DFT results

[DFT-PBEsol] InScO3 (space group No. 9): theoretical band gap = 2.45 eV
[DFT-r2SCAN] VCo2CsS6 (space group No. 8): theoretical band gap = 0.46 eV
[DFT-HSE06] 2H-NbLiS2, -0.5% uniaxial strain along [0001]: theoretical band gap = 1.15 eV
[DFT-PBE] Sc2SbS (space group No. 166): theoretical band gap = 0.00 eV
[HSE06@PBE] lithium iodide (space group No. 63): theoretical band gap = 4.89 eV [observed: LiI (Fm-3m): band gap 5.9 eV]
[DFT-HSE06] SnMgLi2Se4 (space group No. 121): theoretical band gap = 2.51 eV [observed: SnMgLi2Se4 (orthorhombic diamond-like, Pmn21): band gap 2.62 eV (powder, 300 K, UV-vis-NIR diffuse reflectance)]
[DFT-HSE06] HfNI (space group R-3m): theoretical band gap = 1.76 eV
[DFT-HSE06] Bi2BrCl (space group No. 12): theoretical band gap = 0.65 eV
[PBE0] Ga2AlAs3 (space group I-4m2): theoretical band gap = 2.32 eV
[DFT-HSE06] Sb3AsO6 (space group No. 2): theoretical band gap = 4.06 eV
[DFT-HSE06] r-boron nitride (space group No. 160): theoretical band gap = 5.44 eV [observed: optical gap 5.95 eV (3-layer polytype, 8 K, micro-photoluminescence)]
[vdW-DF-cx] Cs2SbBr6 (space group Fm-3m): theoretical band gap = 0.00 eV
[DFT-HSE06] B1 rubidium fluoride: theoretical band gap = 7.64 eV [observed: band gap 10.4 eV]
[DD-r²SCANH with spin-orbit coupling] dolomite-type MgCdC2O6: theoretical band gap = 7.80 eV
[HSE06@PBE] cadmium metaarsenate (space group No. 162) (remark: doubtful: the k-points may have missed a band edge, or a crossing of bands): theoretical band gap = 3.83 eV
[DFT-HSE06] Ba3Sr3Pb2S2 (space group P-4m2): theoretical band gap = 0.00 eV
[LDA (VWN)] 2H-SnS2 (space group P-3m1), +0.5% biaxial strain in the (0001) plane: theoretical band gap = 0.97 eV [observed: unstrained SnS2 (P-3m1): band gap 2.17 eV]
[HSE06@PBE] SrGaSiH (space group P3m1): theoretical band gap = 0.83 eV
[DFT-r2SCAN] niobium(IV) carbide (space group No. 194): theoretical band gap = 0.00 eV [observed: NbC (Fm-3m): band gap 0 eV (a metal, no gap)]
[DFT-HSE06] SnPdTh (space group No. 216): theoretical band gap = 0.53 eV
[WC] Al2MoZr3N2 (space group No. 156): theoretical band gap = 0.00 eV
[DFT-r2SCAN] Ba5H2S2I4 (space group No. 63): theoretical band gap = 2.52 eV
[DFT-HSE06] AuMgCsS2 (space group No. 67): theoretical band gap = 3.04 eV
[r²SCAN+rVV10] Mo2Ta3C4 (space group No. 166): theoretical band gap = 0.00 eV
[DFT-r2SCAN] Zn2Mg3CaP4 (space group No. 164): theoretical band gap = 1.55 eV
[DFT-HSE06] NbOsSb (space group F-43m): theoretical band gap = 0.93 eV
[r²SCAN+rVV10] BaZnSb2 (space group P21/m): theoretical band gap = 0.00 eV
[DFT-PBE] Pb2TeSe (space group No. 123): theoretical band gap = 0.21 eV [observed: PbSe0.5Te0.5 (alloy, Fm-3m): band gap 0.3 eV (300 K, optical gap)]
[r²SCANh] KLi2NbO4 (space group I-42m): theoretical band gap = 6.40 eV
[GW (G₀W₀@PBE)] rocksalt strontium sulphide, +2.4% uniaxial strain along [111], other dimensions held: theoretical band gap = 3.92 eV [observed: unstrained SrS (Fm-3m): band gap 4.1 eV]
[HSE06@PBE] silver aluminum disulfide (space group No. 156), +1.5% uniaxial strain along [0001], other dimensions held: theoretical band gap = 2.76 eV [observed: unstrained AgAlS2 (I-42d): band gap 3.19 eV (single crystal, 300 K, thermoreflectance)]
[r²SCAN+rVV10] Cs2HgBr4 (space group Pnma): theoretical band gap = 2.79 eV